r2SCAN run on W2Mn4Fe8Si4Bi5 (Cmmm, no. 65) finished: energy of formation = 0.12 eV/atom
r²SCAN+rVV10 run on C18H14MnN8O4 (P-1) (remark: without LO-TO splitting) finished: top optical phonon = 3512 cm-1
r²SCAN + SOC run on ordered CdSe0.5S0.5 (P3m1, no. 156), free holes finished: highest power factor over relaxation time (300 K) = 5.7 ×10¹⁰ W/(m K² s), highest power factor over relaxation time (600 K) = 18 ×10¹⁰ W/(m K² s), highest power factor over relaxation time (900 K) = 37 ×10¹⁰ W/(m K² s)
r2SCAN run on CaLaCo2H6 (Fm-3m), (331) surface finished: surface energy = 0.72 J/m2
r2SCAN run on SnYbF6 (R-3, no. 148) finished: net moment = 0.00 μB/atom
PBEsol run on AuCrZr2 (Fm-3m, no. 225) finished: lowest optical phonon at the zone centre (negative if imaginary) = 131.2 cm⁻¹
r²SCAN+rVV10 run on LaKGeS4 (P2_1, no. 4) finished: energy above hull = 0.0 meV/atom, cohesive energy = 4.60 eV/atom, density = 3.43 g/cm³
r²SCAN+rVV10 run on Ni (111) bonded to rutile-structured SiO2 (110) (remark: this method failed a lab check: a work of adhesion's change between two substrates) finished: work of separation = 1.12 J/m², work of adhesion (at most twice the metal's surface energy) = 1.12 J/m², contact angle = 123 degrees; vs experiment: Ni on SiO2: work of adhesion 1.02 J/m² (liquid metal, sessile drop)
r2SCAN run on C49 HfSi2, (021)-oriented surface, Si termination above Si and Hf finished: tensile surface stress averaged over directions = 1.9 N/m
HSE06 + SOC run on YLaO2Te (I4mm, no. 107), free holes finished: Seebeck coefficient at 300 K (doping 1e+18 per cm³) = 644 μV/K, Seebeck coefficient at 300 K (doping 1e+19 per cm³) = 446 μV/K, Seebeck coefficient at 300 K (doping 1e+20 per cm³) = 253 μV/K, Seebeck coefficient at 300 K (doping 1e+21 per cm³) = 84 μV/K
r²SCAN+D3(BJ) run on C31H19N3 (Cc), -0.5% biaxial strain in the (001) plane (remark: doubtful: the cell isn't fully relaxed) finished: mean electron mass = 6.42 m_e
HSE06 run on NbTl2FrS4 (I-42m, no. 121) finished: calculated smallest direct gap = 3.372 eV
r²SCAN+rVV10 run on AgBi2US6 (R3) finished: net moment = 0.00 μB/atom
r²SCAN with HSE06 band edges run on InCuSeS (Cc, no. 9), In_Cu defect, at the defect's most favorable μ limit finished: formation energy with Fermi level at valence band top (charge +2) = -0.52 eV, formation energy with Fermi level at valence band top (charge +1) = 0.44 eV, formation energy with Fermi level at valence band top (charge 0) = 1.44 eV
G0W0 from r²SCAN (with r²SCAN's spin-orbit coupling added) run on Ga2MgSiAs4 (I-42m, no. 121) finished: calculated least direct gap by G0W0 with spin-orbit coupling = 1.71 eV, calculated excess of the least direct gap over the band gap by G0W0 with spin-orbit coupling = 0.00 eV
r2SCAN run on TaNi2Pt (Cmcm) finished: plasma frequency = 3.40 eV, rms Fermi velocity = 3.46 ×10⁵ m/s, resistivity times mean free path = 16.9 ×10⁻¹⁶ Ω m², lowest plasma frequency = 2.90 eV, highest plasma frequency = 3.68 eV, resistivity times mean free path along best axis = 14.2 ×10⁻¹⁶ Ω m²
r²SCAN+U run on Cu2CoF6 (C2/m) (remark: has imaginary modes) finished: most imaginary phonon frequency = -38 cm-1, highest phonon frequency = 679 cm-1, highest longitudinal phonon frequency at gamma = 679 cm-1
r²SCAN+rVV10 run on RhCo3Se8 (C2/m, no. 12) finished: permittivity at 633 nm (ε1) = 3.1, permittivity at 633 nm (ε2) = 17
HSE06 run on KRu(SO4)2 (C2/m) finished: calculated least direct gap = 2.42 eV
CHGNet 0.3.0 (machine-learned potential) run on CuUKS3 (Cmcm, no. 63), +0.5% [001] uniaxial strain finished: volume = 23.7 Å³/atom; vs experiment: unstrained CuUKS3 (Cmcm): volume 23.66 Å³/atom (293 K, diffraction)
HSE06 run on Ru2V5 (C2/m, no. 12), (001)-oriented surface, slab thickness = 13.1 Å finished: calculated band gap = 0.00 eV
r2SCAN run on Ir2Rh2FeY2B4 (Fmmm, no. 69) finished: field gradient Vzz (Y) = 8.45 ×10²¹ V/m², field gradient's asymmetry (Y) = 0.96, field gradient Vzz (Fe) = -3.95 ×10²¹ V/m², field gradient Vzz (Rh) = -4.95 ×10²¹ V/m²
r²SCAN + SOC run on ZrCu2Te3 (C2/m, no. 12) (remark: The undoped crystal's own electrons and holes change the coefficient by 10 μV/K or more up to 10¹⁹ per cm³ at 300 K, up to 10²⁰ at 600 K and up to 10²⁰ at 900 K, and the second set's often at heavier doping and lower temperature too. Those values, of which some even have their sign reversed, hang on the overlap, and on giving electrons and holes the same relaxation time. r2SCAN can close a real gap. HSE06 gives these bands a gap of 0.19 eV) finished: undoped Seebeck coefficient (best conducting, 300 K) = -12 μV/K, undoped Seebeck coefficient (best conducting, 600 K) = -20 μV/K, undoped Seebeck coefficient (best conducting, 900 K) = -27 μV/K, undoped Seebeck coefficient (second, 300 K) = 20 μV/K, undoped Seebeck coefficient (second, 600 K) = 7 μV/K, undoped Seebeck coefficient (second, 900 K) = 13 μV/K
r2SCAN run on TiSr3O5 (I4/mcm, no. 140), (112)-oriented surface, a half layer of Sr4O2 termination above 2 O finished: surface energy = 0.90 J/m2
r2SCAN run on SnSr (Cmcm, no. 63) finished: interband ε2 (3 eV) = 16, interband ε2 (5 eV) = 5.6
r2SCAN run on TiGe (Cmcm, no. 63) finished: density of states within about 0.2 eV of the Fermi level = 0.478 states/eV per atom, mean Fermi velocity = 2.857 10⁵ m/s
r2SCAN run on La2Co3Sn (R-3m) finished: absorption of a small sphere in water (400 to 700 nm) = 13 μm²/μm³, absorption of a small sphere in water (700 to 1350 nm) = 5.4 μm²/μm³
HSE06 run on zircon-type HfSiO4, La_Hf-B_Si associate finished: transition level above valence band (0/-1) = 1.62 eV, transition level below conduction band (0/-1) = 5.62 eV, transition level above valence band (-1/-2) = 1.84 eV, transition level below conduction band (-1/-2) = 5.40 eV
r²SCAN shifted to the HSE06 gap run on K2SrP2O7 (P21/c) finished: onset of direct absorption at 1 per μm = 7.78 eV, calculated onset above band gap = 1.08 eV, onset of direct absorption at 10 per μm = 8.62 eV, direct absorption at 589 nm = 0.00 per μm, efficiency of an ideal solar cell 0.5 μm thick by direct absorption = 0.0 %
HSE06 run on NbHPo2 (R3m, no. 160) finished: calculated least direct gap = 1.65 eV, calculated band gap with spin-orbit coupling = 0.87 eV, calculated least direct gap with spin-orbit coupling = 1.18 eV
r2SCAN run on Zn4Cu3Ti (P4/mmm, no. 123) finished: shear modulus = 51.4 GPa, Young's modulus = 135 GPa, Poisson ratio = 0.32, density = 7.83 g/cm³, hydrostatic bulk modulus = 123 GPa, universal anisotropy index = 2.8
r2SCAN run on Ga2Au3Ca2 (C2/m, no. 12) finished: plasma frequency = 4.57 eV, rms Fermi velocity = 6.08 ×10⁵ m/s, resistivity times mean free path = 15.7 ×10⁻¹⁶ Ω m², lowest plasma frequency = 3.28 eV, highest plasma frequency = 5.48 eV, resistivity times mean free path along best axis = 11.4 ×10⁻¹⁶ Ω m²